DFT results

crystal & symmetry & case & experimental value & theory & result \\
\hline
hexagonal boron nitride with substitutional carbon at B(-1,-1), B(0,0), B(1,1), N(-1,-1), N(-2,-2) and N(0,0), oxygen at N(-1,0) and beryllium at B(1,0) under an applied strain of (+0.5%, +0.5%) & - & - & - & r²SCAN ΔSCF energy and orbital transition dipole, with a fixed refractive index & radiative recombination lifetime 2.69 ns \\
KSrBiBr$_{2}$ & P4/nmm & - & - & r²SCAN, for the best-conducting or the mean polarisation & lowest plasmon energy for the most conductive or the average polarisation 2.40 eV \\
CaY2Te3Se & Pm & - & - & PBEsol & calculated electronic band gap 0.3 eV \\
ScMn$_{3}$FeIr$_{5}$ & I4$_{1}$md & - & - & PBE & maximum local magnetic moment 2.97 μ_B; saturation magnetization 0.00 T; absolute spin polarisation at the Fermi level 0.0 % \\
CdZnSi$_{2}$O$_{6}$ & C2/c & - & - & an optimally tuned hybrid with spin-orbit coupling & calculated electronic band gap 6.0 eV \\
W$_{3}$Ta$_{2}$ & R$\bar{3}$m & - & - & optB88-vdW & density of states N(E) averaged over approximately E$_{F}$ ± 0.2 eV 0.413 states/eV per atom \\
D022 NbNi$_{3}$ & - & - & - & PBEsol & elastic tensor component C$_{13}$ 178.5 GPa; elastic tensor component C$_{33}$ 338.1 GPa; elastic tensor component C$_{44}$ 126.5 GPa; Hill-averaged Poisson ratio 0.314; longitudinal acoustic velocity (polycrystalline average) 6.236 km/s; aggregate shear-wave velocity V$_{S}$ 3.245 km/s \\
Ba$_{3}$Ti$_{2}$SnO$_{9}$ & Cmm2 & ε_[010] = -1.2%, uniaxial & - & SevenNet-l3i5 (machine-learned potential) & atomic volume 14 A^3/atom \\
Heusler Co2FeGe & Fm-3m & - & - & r²SCAN & modulus of rigidity 103 GPa; E-modulus 265 GPa \\
CdZn$_{2}$ & Fd$\bar{3}$m & - & - & r²SCAN & formation enthalpy 0.0 eV atom⁻¹ \\
A15 Nb$_{3}$Ir & - & - & - & PET-OMAD-S (machine-learned potential) & Hill-averaged shear modulus G$_{H}$ 85.28 GPa; isotropic Young's modulus in the Voigt–Reuss–Hill (VRH) scheme 224.8 GPa; elastic tensor component C$_{11}$ 358.0 GPa; elastic tensor component C$_{12}$ 129.7 GPa; elastic tensor component C$_{44}$ 70.07 GPa; Hill-averaged Poisson ratio 0.318 \\
Ba2MgUO6 & Fm-3m & - & - & r²SCAN & calculated density 7.12 g/cm3; cohesive energy (E$_{coh}$) 6.14 eV atom⁻¹ \\
Li2Fe2MoO5 & C2/m & - & - & r²SCAN+U & saturation magnetization 1.09 T; energy change from FM to the most stable non-FM ordering -103 meV per magnetic atom \\
ordered Si$_{0.5}$Ge$_{0.25}$Sn$_{0.25}$ & Fmm2 & ε_[010] = -1.5%, uniaxial & - & r²SCAN & atomic volume 25 A^3/atom \\
TaW$_{2}$N$_{3}$ & P$\bar{6}$m2 & - & - & PBEsol & formation enthalpy -0.6 eV atom⁻¹ \\
BP & Fmm2 & - & BP (F-43m): smallest direct gap = 4.25 eV (film, photo- and electroreflectance) & r²SCAN & calculated minimum vertical band gap 1.064 eV \\
wurtzite ZnS & - & - & - & LDA & lowest q = 0 optical phonon frequency ν$_{opt}$ (minus sign if imaginary) 71.86 cm⁻¹ \\
cubic ZrN & - & under 2.5 GPa pressure & ZrN (Fm-3m): plasma energy = 8.08 eV (film, Drude-Lorentz fit to a published dielectric function) & optB88-vdW & density of states N(E) averaged over approximately E$_{F}$ ± 0.2 eV 0.338 states/eV per atom; average Fermi velocity 10.06 10⁵ m/s; intraband plasma frequency ω$_{p}$ (isotropic average) 8.721 eV; (ρλ)_avg over directions 6.673 10⁻¹⁶ Ω m² \\
FeHfCl$_{6}$ & R$\bar{3}$ & - & - & r²SCAN+rVV10 & maximum local magnetic moment 3.54 μ_B; saturation magnetization 0.26 T; energy change from FM to the most stable non-FM ordering 237 meV per magnetic atom \\
CaSn$_{2}$Sb$_{2}$ & P$\bar{3}$m1 & - & - & PBEsol & density of states N(E) averaged over approximately E$_{F}$ ± 0.2 eV 0.569 states/eV per atom; elastic tensor component C$_{11}$ 59.82 GPa; elastic tensor component C$_{12}$ 63.51 GPa; elastic tensor component C$_{13}$ 14.88 GPa; elastic tensor component C$_{33}$ 68.49 GPa; elastic tensor component C$_{44}$ 12.42 GPa \\
Ni$_{2}$Si & I4/mmm & - & Ni2Si (Pnma): density = 7.4 g/cm³ (300 K) & r²SCAN & calculated density 6.63 g/cm3; cohesive energy (E$_{coh}$) 5.04 eV atom⁻¹; DOS at the Fermi level 0.39 per eV per atom \\
Zr$_{2}$TaHfN$_{4}$ & P$\bar{6}$m2 & - & - & PBEsol & atomic volume 11 A^3/atom \\
ScRhO$_{3}$ & R$\bar{3}$ & without spin polarization & - & r²SCAN & atomic volume 11 A^3/atom \\
alpha-BiB$_{3}$O$_{6}$ & C2 & - & density = 5.01 g/cm³ & r²SCAN & calculated density 4.46 g/cm3; decomposition energy (negative if stable) 66 meV atom⁻¹; cohesive energy (E$_{coh}$) 6.03 eV atom⁻¹ \\